crystal & symmetry & case & method & remark & result & experiment \\
\hline
RbCaCuCl4 & P21/m & - & HSE & - & computed band gap 4.45 eV & - \\
Ta$_5$In$_3$ & Cmmm & - & r²SCAN & - & volume 19.0 Å³ per atom & - \\
3C-GaP & - & S$_\text{P}$–Te$_\text{P}$ complex & HSE & the host may rearrange around S_P–Te_P(0) & metastable transition level above valence band (+1/0) 1.40 eV; metastable transition level below conduction band (+1/0) 0.84 eV & - \\
CaSn$_2$O$_5$ & Cmcm & - & r²SCAN & - & field gradient Vzz (Ca) 2.97 ×10²¹ V/m²; field gradient's asymmetry (Ca) 0.50; quadrupole coupling size (Ca) 2.93 MHz; highest NQR line (Ca) 0.611 MHz; field gradient Vzz (Sn) 4.32 ×10²¹ V/m²; field gradient's asymmetry (Sn) 0.89 & - \\
RbNbMoO6 & P3 & - & r²SCAN & - & electron effective mass 7.30 electron masses & - \\
largely disordered NiSc on amorphous HfO2 with 2 O/nm² between them & - & - & r²SCAN & a learned potential made the glass; this method failed its lab check & effective work function 3.527 eV & - \\
Ga2AlAsTe3 & Cm & at 600 K & r²SCAN+rVV10 & - & median speed (heat carriers along the best direction) 1.4 km/s; median lifetime (heat carriers along the best direction) 8.8 ps & - \\
hawleyite (CdS) & - & +1.6% uniaxial deformation along [111] & PET-OMat-S (machine-learned potential) & - & energy relative to the unstrained cell 1.443 meV/atom; uniaxial stress, positive in tension 1.099 GPa & - \\
Ag2GaAlS4 & I-4 & holes & r²SCAN + SOC & - & Seebeck coefficient at 900 K (doping 1e+18 per cm³) 811 μV/K; Seebeck coefficient at 900 K (doping 1e+19 per cm³) 613 μV/K; Seebeck coefficient at 900 K (doping 1e+20 per cm³) 414 μV/K; Seebeck coefficient at 900 K (doping 1e+21 per cm³) 215 μV/K & - \\
InGaMgO$_4$ & R3m & - & rVV10 & doubtful: it includes the strain energy of another functional's geometry & formation energy -2.17 eV per atom & - \\
rhombohedral lithium hexachloroiridate(IV) & R-3 & - & r²SCAN+rVV10 & - & formation energy -1.33 eV per atom & - \\
CoPtSe$_4$ & P2/m & - & optPBE-vdW & - & volume 20.1 Å³ per atom & - \\
BaO$_2$(110)/SrAs(10$\bar{1}$0) heterointerface & - & - & r²SCAN+rVV10 with HSE06 band edges & - & valence offset (film less substrate) -2.89 eV; conduction offset (film less substrate) 0.39 eV & - \\
RbTaOCl$_4$ & C2 & - & r²SCAN+rVV10 shifted to the HSE06 gap & - & refractive index at 589 nm (along b) 1.92; refractive index at 589 nm (at 46° from c) 1.97; refractive index at 589 nm (at 27° from a) 1.99 & - \\
MnNiO$_2$ & Cmmm & - & N12 & - & magnetic moment 1.07 μB per atom & - \\
Heusler Co2FeGe & Fm-3m & (111) surface, ending in half a plane of Fe over Co & r²SCAN & - & outer atoms move out from slab middle (Fe) -0.20 Å & - \\
Zr$_2$ON$_2$ & P1 & CB electrons & r²SCAN + SOC & - & highest power factor over relaxation time (300 K) 3.4 ×10¹⁰ W/(m K² s); highest power factor over relaxation time (600 K) 9.7 ×10¹⁰ W/(m K² s); highest power factor over relaxation time (900 K) 16 ×10¹⁰ W/(m K² s) & - \\
double perovskite Sr$_2$MgMoO$_6$ & P2$_1$/c & at a temperature of 600 K & r²SCAN & - & cubic forces at classical thermal displacements percent of harmonic 20; four phonon percent of heat carrying phonons scattering 23; tunnelling percent of conductivity 45 & - \\
SrRhIr$_2$Ga$_4$ & R$\bar{3}$m & - & r²SCAN & - & formation energy -0.60 eV per atom & - \\
Na4HgP2 & R-3m & - & r²SCAN & - & volume 26.0 Å³ per atom & volume 26.32 Å³/atom (diffraction) \\
ZrRuPdAl & F$\bar{4}$3m & - & r²SCAN & - & formation energy -0.75 eV per atom & - \\
BiCu$_2$O$_4$ & I4$_1$/a & - & HSE & - & sizes of the largest moments within atomic spheres (Cu) 0.70 μB & - \\
NiFeO(PO$_4$) & Pnma & (100) slab, top layer O, then FeO$_2$P, from the bulk band edges & r²SCAN+U & - & surface ionization energy 8.44 eV & - \\
glassy Si$_{24.5}$B$_{13.2}$O$_{49.2}$N$_{13.1}$ & - & - & r²SCAN+rVV10 & a learned potential made the glass; the cells have voids & electronic dielectric constant 2.46; static dielectric constant 4.32 & - \\
Co(C$_2$H$_8$N$_2$)(C$_2$O$_4$) & P$\bar{1}$ & - & r²SCAN+rVV10 & - & bulk over shear modulus 2.36; longitudinal sound speed 5.12 km/s; transverse sound speed 2.67 km/s; mean sound speed 2.98 km/s; Debye temperature 437 K; minimum lattice thermal conductivity 1.4 W/(m K) & - \\
Ti$_2$Mo$_2$Rh & I4/mmm & - & r²SCAN & - & shear modulus 98.4 GPa; Young's modulus 256 GPa; Poisson ratio 0.30; density 8.49 g/cm³; hydrostatic bulk modulus 213 GPa; universal anisotropy index 0.11 & - \\
ordered AgGa$_{0.5}$Al$_{0.5}$Se$_2$ & I$\bar{4}$ & - & r²SCAN+rVV10 & - & energy above hull 1 meV/atom; cohesive energy 3.60 eV/atom; density 5.35 g/cm³ & - \\
Sc$_4$Ru$_2$RhIn & R$\bar{3}$m & - & r²SCAN & - & resistivity times mean free path along worst axis 13.8 ×10⁻¹⁶ Ω m² & - \\
Cd$_3$BeSe$_4$ & P$\bar{4}$3m & V$_\text{Be}$ center & r²SCAN+rVV10 with HSE06 band edges & - & unpaired electrons (charge +2) 0.00; unpaired electrons (charge -1) 1; unpaired electrons (charge -2) 0.00 & - \\
Sc$_2$PdGe & P2$_1$/m & - & r²SCAN & - & unscreened plasma energy of free electrons 1.83 eV; least unscreened plasma energy over polarisations 0.87 eV; lowest plasmon 13.69 eV; plasmonic quality −ε1/ε2 at 633 nm 0.04; sunlight absorbed by an opaque piece 45 %; daylight through a 10 nm film 29 % & - \\
Pd4PtBi2 & C2/m & - & r²SCAN & - & electrons per atom (filled shells, Pd 4d) 9.4; band centre from the Fermi level (filled shells, Pd 4d) -2.68 eV; electrons per atom (filled shells, Pt 5d) 9.1; band centre from the Fermi level (filled shells, Pt 5d) -3.10 eV; electrons per atom (filled shells, Bi 6s) 1.8; band centre from the Fermi level (filled shells, Bi 6s) -11.25 eV & - \\
Yb$_2$O$_2$S & P$\bar{3}$m1 & at a temperature of 600 K & r²SCAN & - & cubic forces at classical thermal displacements percent of harmonic 23; four phonon percent of heat carrying phonons scattering 11; tunnelling percent of conductivity 2 & - \\